DFT results

Within r2SCAN+rVV10, HgZnSiS4 in I-4 is found to have a volume of 22.2 Å^3/atom.
WSi in Pm-3m was studied in PBEsol, where its incompressibility equals 248 GPa.
Within r2SCAN+D3(BJ), CdPSe3 in R-3 is found to have a theoretical widest DOS gap near the Fermi level E_F of 1.664 eV and a theoretical highest occupied to lowest unoccupied eigenvalue gap of 1.664 eV. In the lab, it shows a band gap of 2.28 eV (rhombohedral).
NaInSe2 in R-3m was studied in HSE06, where its theoretical smallest direct gap equals 2.11 eV.
ScSiGeNbTe8 in Cm was studied in PET-OMAD-S (machine-learned potential), where its formation enthalpy equals -0.38 eV per atom.
Within PBE, VSiB in Cmcm is found to have a signed distance to the hull of all other phases (positive above) of 27 meV/atom.
Y2PdAg in Fm-3m was studied in PBEsol, where its net spin moment equals 0.00 μ_B/atom.
Within HSE06, TlGa2F7 in I4/mmm is found to have a theoretical smallest direct gap of 4.29 eV.
Within r2SCAN+rVV10, Ca3Mg2 in R-3m is found to have a volume of 33.5 Å^3/atom.
Within PBEsol, for the best-conducting or the mean polarisation, NiSiTe in F-43m (wavelength: 633, thickness: 10) (remark: above a zero of ε1 at 0.13 eV that is too damped to count) is found to have an energy ħω_pl of the lowest plasma resonance (highest-conductivity or mean polarisation) of 18.16 eV.
Within r2SCAN+rVV10, YB2C in P42/mbc is found to have a formation enthalpy of -0.63 eV per atom.
gamma-TiAl in P4/mmm was studied in PBE (remark: doubtful: it includes the strain energy of another functional's geometry), where its formation enthalpy equals -0.40 eV per atom. Experimentally, TiAl (P4/mmm) has a formation enthalpy of -0.377 eV per atom.
ZrWTi2Ge4 in I-4m2 was studied in PET-MAD-S 1.6 (machine-learned potential) (remark: without LO-TO splitting), where its ω_max(Γ) equals 313 cm⁻¹.
Within r²SCAN, LaCo8Si5 in I4/mcm is found to have a ρ of 7.14 g/cm3, a signed distance to the hull of all other phases (positive above) of 33 meV/atom, a cohesion energy of 5.06 eV per atom and an electronic density of states at the Fermi level N(E_F) of 0.35 per eV per atom.
TiV4B4P3 in P-6m2 (pH: 7) was studied in a Pourbaix diagram (r2SCAN+rVV10, with tabulated energies of ions and oxides), where its Pourbaix decomposition energy at pH 7 and 1.23 V equals 6.80 eV per atom, its atomic fraction lost to dissolution or gas evolution at pH 7 and 1.23 V (excluding O and H) equals 92 % and its volume ratio of oxygen-containing solid products to the parent phase at pH 7 and 1.23 V equals 0.2.
Within PET-MAD, anharmonic (SCPH), on a structure that the potential relaxed and DFT didn't, Na2SbAsSe4 in P1 (temperature: 300) is found to have a lowest static phonon frequency in the supercell at 300 K (SCPH, machine-learned potential) of 13 cm⁻¹, a lowest cell-doubling ω_static (SCPH, 300 K, MLIP) of 16 cm⁻¹, a static frequency of the lowest-lying zone-centre optic mode, provided it is polar, at 300 K by SCPH with a machine-learning interatomic potential of 44 cm⁻¹, a SCPH anharmonicity parameter σ at T = 300 K with quantum nuclear motion, using a machine-learning interatomic potential of 0.25, a F_vib(300 K, SCPH, MLIP) of -47.9 meV/atom and a dynamical stabilization temperature (SCPH, machine-learned potential) of 0.0 K.
Within PET-OMAD-S (machine-learned potential), cubic InN is found to have a VRH Poisson's ratio of 0.325, a longitudinal wave velocity of the polycrystalline aggregate of 5.385 km s⁻¹, a polycrystalline transverse sound velocity of 2.741 km s⁻¹ and a Debye temperature derived from elastic moduli of 366.4 K. In the lab, InN (P63mc) shows a Debye temperature of 660 K (calorimetric, fit over narrow temperature range, heat capacity Debye fit).
La3Th in Pm-3m was studied in r2SCAN+rVV10, where its ρ equals 7.93 g/cm3, its signed distance to the hull of all other phases (positive above) equals 56 meV/atom, its cohesion energy equals 4.71 eV per atom and its electronic density of states at the Fermi level N(E_F) equals 1.81 per eV per atom.
Within PBE, CsNpO4 in Cmcm (NM calculation) is found to have a theoretical smallest direct gap of 1.10 eV.
Within r²SCAN, LaAuGe in P63mc is found to have a volume of 23.9 Å^3/atom. Measurements on LaAuGe (P63mc) find a volume of 23.45 Å³/atom (diffraction).
Within r²SCAN, La2MgO4 in I4/mmm (remark: without LO-TO splitting) is found to have an ω_max(Γ) of 715 cm⁻¹.
Ge7Si in Cmm2 (+2% biaxial strain in the (001) plane) was studied in PBE, where its strain energy equals 8.317 meV/atom and its ⟨σ_∥⟩ (tension positive) equals 2.731 GPa.
Within r²SCAN, Ca2Sn2P3 in R-3m is found to have a ρ of 3.97 g/cm3, a signed distance to the hull of all other phases (positive above) of 51 meV/atom, a cohesion energy of 3.72 eV per atom and an electronic density of states at the Fermi level N(E_F) of 0.36 per eV per atom.
Within r2SCAN+rVV10, delafossite AgTaN2 is found to have a formation enthalpy of -0.66 eV per atom.
Within r2SCAN+rVV10, ordered TlIn0.5Ga0.5Te2 in I-42m is found to have a volume of 31.8 Å^3/atom.
Within PBE, Zr2Ni2AlSb in P-4m2 is found to have a theoretical electronic band gap of 0.00 eV.
Within HSE06, CaWO4 in I41/amd is found to have a theoretical smallest direct gap of 6.02 eV.
CaZn5 in P6/mmm was studied in LDA (VWN), where its theoretical electronic band gap equals 0.00 eV.
Within r2SCAN+rVV10, La3PbO in Pm-3m is found to have a volume of 25.8 Å^3/atom.
Within r²SCAN, CdSb-type ZnSb is found to have a volume of 24.4 Å^3/atom. Experiment gives it a volume of 24.41 Å³/atom (diffraction).
D019 Ti3Al (pressurized to 3 GPa) was studied in PBEsol, where its incompressibility equals 133 GPa. Experimentally, Ti3Al (P63/mmc) at ambient pressure has a bulk modulus of 113 GPa.
Within r²SCAN, Ta4ReP5 in I4/m is found to have a formation enthalpy of -0.30 eV per atom.